With r²SCAN+rVV10 shifted to the HSE06 gap, we obtain for C14H24AuKN2O6S2 in P-1, #2 a static refractive index n(0) of 1.68, an electronic part of the relative permittivity (ε_el) of 2.81, a refractive index at 589 nm of 1.70, a Δn(λ → ∞) of 0.187, a refractive-index anisotropy at 589 nm of 0.208 and an Abbe value of 36.
Calculations on PuRb2Te3 in C2/m, #12 with r²SCAN+rVV10 yield a calculated energy band gap of 0.4 eV.
Calculations on BaMnO7P2 in P-1, #2 with r²SCAN+U yield an elastic stiffness C24 of 6.2 GPa, an elastic stiffness C25 of 12.6 GPa, an elastic stiffness C26 of 0.7 GPa, an elastic stiffness C34 of 5.2 GPa, an elastic stiffness C35 of -10.2 GPa and an elastic stiffness C36 of 5.4 GPa.
With r²SCAN with the coupling to phonons, we obtain for GeMgPt in Pnma, #62 an electronic heat capacity coefficient γ_el (r2SCAN functional) of 3.02 mJ/(mol K²).
Calculations on LiNaNb2O4 in P-3m1, #164 with r²SCAN yield a DOS effective mass m_d* of the conduction band of 6.2 mₑ, an effective conduction band density of states (300 K) of 3.9e+20 per cm³, an energy separation between the two lowest conduction bands of 0.00 eV, a hole effective mass m_p* of 0.73 mₑ, a m_dh* of 0.78 mₑ and an effective valence band density of states (300 K) of 1.7e+19 per cm³.
With r²SCAN, we obtain for SrIr6SiAs3 in P-6m2 an elastic stiffness C11 of 370 GPa, an elastic stiffness C12 of 148 GPa, an elastic stiffness C13 of 157 GPa and an elastic stiffness C33 of 323 GPa.
In the lab, B6O (R-3m) shows a bulk modulus of 181 GPa. With r²SCAN, we obtain for B6O in Cmcm a B_0 of 236 GPa.
With r²SCAN+rVV10, we obtain for C12H17ClFNO in P2_1, #4 a ratio of bulk to shear moduli (K/G) of 2.76, a longitudinal sound velocity of 3.98 km/s, a shear-wave speed c_s of 1.97 km/s, a mean sound velocity v_m of 2.21 km/s, a Θ_D of 319 K and a κ_L,min of 1.0 W m⁻¹ K⁻¹.
Experiment gives ILiO3 (P63) a shear modulus of 22.4 GPa, a Young's modulus of 55 GPa, a Poisson's ratio of 0.23, a density of 4.502 g/cm³ (305 K) and a bulk modulus of 39.2 GPa (powder). Calculations on ILiO3 in P6_3, #173 with r²SCAN yield a shear modulus G of 23.8 GPa, a Young's modulus E of 58.6 GPa, a ν of 0.23, a ρ_calc of 4.52 g/cm^3, a bulk modulus B of 34.3 GPa and a universal elastic anisotropy index of 0.53.
With r²SCAN, we obtain for MgRhGe in Pnma a mean net atomic charge of Mg from Bader analysis of 1.62 e, a mean net atomic charge of Rh from Bader analysis of -1.18 e and a mean net atomic charge of Ge from Bader analysis of -0.44 e.
With r²SCAN+rVV10, we obtain for Pt3Sn(111) on GaN(11−20) (wurtzite structure) (remark: this method failed its lab check) a work of separation of 2.23 J/m^2, a W_adh (upper limit 2 × metal surface energy) of 2.23 J/m^2 and a contact angle of 72 °.
Calculations on Hf3ZrN2 in C2/m with r²SCAN yield a L* of 73, a color coordinate a* of -1, a colour coordinate b* of 3 and a C* value in CIELAB color space of 3.
Calculations on Nb2Si6Ti in C222, #21 with r²SCAN yield an elastic stiffness C11 of 372 GPa, an elastic stiffness C12 of 53.8 GPa, an elastic stiffness C13 of 63.0 GPa, an elastic stiffness C22 of 354 GPa, an elastic stiffness C23 of 79.4 GPa and an elastic stiffness C33 of 448 GPa.
With r²SCAN, we obtain for La2YZn2Ga2 in R-3m a bandwidth of hyperbolic dispersion of 0.00 eV and an average interband ε₂ between 800 and 2500 nm of 44.
Calculations on CoMoNbTi in F-43m, #216 with r²SCAN yield a mean net atomic charge of Ti from Bader analysis of 1.25 e, a mean net atomic charge of Nb from Bader analysis of 0.67 e, a mean net atomic charge of Mo from Bader analysis of -0.96 e and a mean net atomic charge of Co from Bader analysis of -0.96 e.
Calculations on conduction-band electrons in MgO5Zr2 in Cmcm, #63 with HSE06+SOC yield a S at carrier concentration 1e+18 cm⁻³ and T = 600 K of -677 μV K⁻¹, a S at carrier concentration 1e+19 cm⁻³ and T = 600 K of -479 μV K⁻¹, a S at carrier concentration 1e+20 cm⁻³ and T = 600 K of -284 μV K⁻¹ and a S at carrier concentration 1e+21 cm⁻³ and T = 600 K of -112 μV K⁻¹.
Calculations on a vertical LaOBr/MoO3 heterostructure of monolayers with HSE06 with r²SCAN's spin-orbit shift yield a calculated energy gap of MoO3 of 3.04 eV and a calculated energy gap of LaOBr of 5.54 eV.
With r²SCAN+rVV10, we obtain for C10H17NO6 in P2_1, #4 a b-axis hole mass m_h,b of 9.5 mₑ and an a-axis hole effective mass of 13 mₑ.
In experiments on GeS2 (I-42d), the volume is 22.88 Å³/atom (diffraction). With r²SCAN+rVV10, we obtain for tetragonal GeS2 in I-42d a volume of 23 Å³/atom.
With r²SCAN, we obtain for Ca2PdSi2 in C2/m, #12 an electronic density of states at the Fermi level N(E_F) of 0.40 per eV per atom.
With GGA-PBEsol, we obtain for Ba4O5Pb in I4, #79 (on the lattice of Sr4PbO5) (remark: doubtful) a direction-averaged hole mass m_h (harmonic mean) of 0.956 mₑ.
Calculations on NiPSe in P3m1, #156 (on the lattice of NiPTe) with r²SCAN+rVV10 yield a density of states N(E) averaged over approximately E_F ± 0.2 eV of 0.293 states/eV per atom and an avg. Fermi velocity v_F of 6.629 10⁵ m/s.
Calculations on the (0 1 0) surface of Ga2Li in Cmmm, #65 with r²SCAN yield a WF of 3.8 eV.
With HSE, we obtain for LaIrSbO6 in P312 a magnitude of the largest Ir magnetic moment within atomic spheres of 0.50 μB and a magnitude of the largest O magnetic moment within atomic spheres of 0.11 μB.